r2SCAN meta-GGA run on Sn3FeNa3S8 [R-3m, rhombohedral] finished: average partial charge on sodium by Bader partitioning = 0.86 e, average partial charge on iron by Bader partitioning = 1.23 e, average partial charge on tin by Bader partitioning = 1.56 e, average partial charge on sulfur by Bader partitioning = -1.06 e
r2SCAN meta-GGA run on Sc5As4Te [Immm, orthorhombic] finished: shear modulus G = 59 GPa, Young's modulus E = 143 GPa
HSE06 hybrid DFT run on CsRbSeF6 [P3m1] finished: mean atomic volume = 18.6 A^3/atom
HSE06+SOC run on Sn2SiF8 [C2/m, monoclinic], free carriers (electrons) finished: absolute Seebeck coefficient S(T = 600 K) at doping level N = 1e+18 cm⁻³ = -732 μV/K, absolute Seebeck coefficient S(T = 600 K) at doping level N = 1e+19 cm⁻³ = -533 μV/K, absolute Seebeck coefficient S(T = 600 K) at doping level N = 1e+20 cm⁻³ = -335 μV/K, absolute Seebeck coefficient S(T = 600 K) at doping level N = 1e+21 cm⁻³ = -136 μV/K
r2SCAN meta-GGA run on Tl2EuNa [Fm-3m, cubic] finished: imaginary dielectric function ε2 (interband only) at 0.5 eV = 98, imaginary dielectric function ε2 (interband only) at 0.75 eV = 49, imaginary dielectric function ε2 (interband only) at 1 eV = 42, imaginary dielectric function ε2 (interband only) at 1.25 eV = 38, imaginary dielectric function ε2 (interband only) at 1.5 eV = 23, imaginary dielectric function ε2 (interband only) at 2 eV = 10
HSE06 hybrid DFT run on BP0.476As0.524O4 [I-4], random alloy finished: calculated band gap with SOC = 7.36 eV, calculated smallest valence-to-conduction band separation at the same k-point = 7.56 eV, calculated bowing constant of the band gap = 3.11 eV
PET-MAD-S 1.6 (machine-learned potential) run on Pt3PdHf4Ge4 [P-43m, cubic] (remark: without LO-TO splitting) finished: top zone-centre optical mode = 211 cm-1
r2SCAN meta-GGA run on PtGe [P63/mmc] finished: hyperbolic spectral bandwidth Δ(ħω) = 0.00 eV, mean ε2 over 800–2500 nm (interband only, no Drude term) = 16
r2SCAN meta-GGA run on LaNi2Cu2 [I4/mmm] finished: 11 component of the elastic stiffness tensor in Voigt notation = 143 GPa, 12 component of the elastic stiffness tensor in Voigt notation = 63.8 GPa, 13 component of the elastic stiffness tensor in Voigt notation = 103 GPa, 33 component of the elastic stiffness tensor in Voigt notation = 163 GPa, 44 component of the elastic stiffness tensor in Voigt notation = 32.0 GPa, 66 component of the elastic stiffness tensor in Voigt notation = 26.9 GPa
r2SCAN with HSE06 band edges run on Ag2GeO3 [P212121, orthorhombic], Al substituting for Ge (Al_Ge) (remark: further charges may be stable) finished: ZPL of the conduction-band-to-defect transition (initial charge state 0) = 0.74 eV, relaxation energy for electron capture in charge state 0 = 0.49 eV, ⟨ħω⟩ (e⁻ capture, initial q = 0) = 48 meV, lower limit of the Huang-Rhys parameter for electron capture at q = 0 = 10.2, configuration-coordinate crossing-point barrier for electron capture by the 0 charge state = 0.03 eV
r2SCAN+rVV10 run on WIrSe5 [P-3m1, trigonal] finished: ρ = 8.81 g/cm³, decomposition energy ΔEd (compound minus competing phases) = 321 meV atom⁻¹, atomization energy per atom = 4.35 eV/atom, electronic density of states at the Fermi level N(EF) = 0.49 per eV per atom
HISS run on Si3GeS4 [Cm, monoclinic] (remark: doubtful: it includes the strain energy of another functional's geometry) finished: SiS–GeS mixing energy (Cmc21 endmembers as reference) = 0.392 meV atom⁻¹
HSE06 hybrid DFT run on monoclinic HfO2 [P21/c, monoclinic], Ca substituting for Hf adjacent to N substituting for O (Ca_Hf–N_O) (remark: the host may rearrange around Ca_Hf–N_O(+5); Ca_Hf–N_O(+5) may not be converged; the host may rearrange around Ca_Hf–N_O(+4); Ca_Hf–N_O(+4) may not be converged) finished: transition level ε(+4/+5) measured from the VBM = 0.19 eV, transition level ε(+4/+5) measured down from the CBM = 5.50 eV
r2SCAN+rVV10 run on amorphous Si0.53Ba0.31B0.16O0.839N0.514 (remark: a learned potential made the glass) finished: harmonic specific heat at 500 K = 0.592 J/g·K, harmonic specific heat at 600 K = 0.626 J/g·K
r2SCAN meta-GGA run on PbNa4O4 [P-1, triclinic] finished: specific heat cv at 298 K = 0.533 J/g·K
r2SCAN meta-GGA run on BaLi2SiO4 [I-42m, tetragonal], (100) biaxial strain, ε = -1% finished: 50th-percentile optical transition energy = 11.62 eV, energy relative to the unstrained structure = 1.384 meV atom⁻¹, ⟨σ∥⟩ (tension positive) = -1.542 GPa
r2SCAN+rVV10 run on Ag2PbSeS [I4cm] finished: Ag 4d electron count per atom (filled states) = 9.8, occupied Ag 4d band center relative to the valence band maximum = -3.89 eV, Pb 6s electron count per atom (filled states) = 1.9, occupied Pb 6s band center relative to the valence band maximum = -7.43 eV, Pb 6p electron count per atom (filled states) = 1.7, Se 4p electron count per atom (filled states) = 4.7
r2SCAN meta-GGA run on W7Ta [P4/mmm, tetragonal] (remark: without LO-TO splitting) finished: top zone-centre optical mode = 222 cm-1
r2SCAN meta-GGA run on MnP-type WP, uniaxial [100] strain of +2% finished: room-temperature resistivity = 42.2 uOhm cm; vs measured: unstrained WP (orthorhombic MnP-type (B31), Pnma): resistivity 40 μΩ cm (single crystal, 295 K, four-probe resistivity)
r2SCAN+rVV10 shifted to the HSE06 gap run on C8H18N10S2 [P-1] finished: refractive index n for 589 nm light polarised at 34° to the c axis = 1.63, n (λ = 589 nm, E at 17° to b) = 1.75, refractive index for 589 nm light polarised at an angle of 37° to the a-axis = 2.16
r2SCAN meta-GGA run on InNb2Ta [P2/m, monoclinic], superlattice, 1/1 stacking finished: calculated E_gap = 0.00 eV
r2SCAN meta-GGA run on K2LiS3C3N3 [Pna21, orthorhombic] finished: B/G = 2.02, longitudinal sound velocity = 4.03 km s⁻¹, shear sound velocity = 2.20 km s⁻¹, Debye sound velocity vD = 2.46 km s⁻¹, θ_Debye = 268 K, theoretical minimum κL = 0.63 W/mK
HSE06 hybrid DFT run on C18H9BBrF2N3 [P-1, triclinic] finished: calculated smallest valence-to-conduction band separation at the same k-point = 2.22 eV, calculated band gap with SOC = 2.13 eV
r2SCAN meta-GGA run on half-Heusler SnCoV [F-43m, cubic] finished: F_vib(50 K) = 38 meV atom⁻¹, F_vib(100 K) = 36 meV atom⁻¹, F_vib(200 K) = 21 meV atom⁻¹, F_vib(298 K) = -3 meV atom⁻¹, F_vib(600 K) = -120 meV atom⁻¹, F_vib(1000 K) = -334 meV atom⁻¹
HSE06 hybrid DFT run on NiLaGe2 [R-3m, rhombohedral] finished: E_f = -0.77 eV/atom
HSE06 with spin-orbit coupling where it matters, at 300 K run on Zn2SrO3 [Immm, orthorhombic] finished: density of states effective mass of holes calculated with the HSE06 hybrid functional = 3.27 m₀
r2SCAN+rVV10 run on Ag3Gd2CsTe5 [Cmcm, orthorhombic] finished: energy above the convex hull = 0.0 meV atom⁻¹, atomization energy per atom = 3.89 eV/atom, ρ = 6.82 g/cm³, ΔHf (incl. SOC) = -1.033 eV/atom
r2SCAN+U run on Cr4Co3LaO12 [Im-3, cubic] finished: Vzz at the La nucleus = 0.00 ×10²¹ V/m², Vzz at the Co nucleus = -11.8 ×10²¹ V/m², (Vxx − Vyy)/Vzz at the Co site = 0.19, Co quadrupolar coupling magnitude = 120 MHz, frequency of the uppermost Co NQR line = 25.7 MHz, Vzz at the Cr nucleus = -0.28 ×10²¹ V/m²
r2SCAN meta-GGA run on Ga4Co5W [P4/mmm, tetragonal] finished: total ms (with SOC) = 0.08 μB per formula unit
r2SCAN+rVV10 run on AlYAs2 [Amm2, orthorhombic] finished: site magnetic moment (max.) = 0.27 μB, magnetic polarization J = 0.00 T, abs(P(EF)) = 0.00 %, energetic preference for ferromagnetism over the lowest-lying alternative ordering = -79 meV per magnetic atom
r2SCAN with hybrid band edges run on a-Y0.7Tb0.3O1.09N0.27/4H-SiC (remark: a learned potential made the glass; 4f levels left out) finished: valence band offset of the semiconductor with respect to the insulator = 0.584 eV
HSE06 hybrid DFT run on BiLaTe [Pnma, orthorhombic] finished: calculated smallest valence-to-conduction band separation at the same k-point = 0.75 eV, calculated band gap with SOC = 0.30 eV, calculated min. direct gap (incl. SOC) = 0.50 eV